First-principles data

As measured, Li (R-3m) has a band gap of 0 eV (a metal, no gap). Within HSE03, 9R Li (space group #166) is found to have a calculated bandgap energy of 0.00 eV.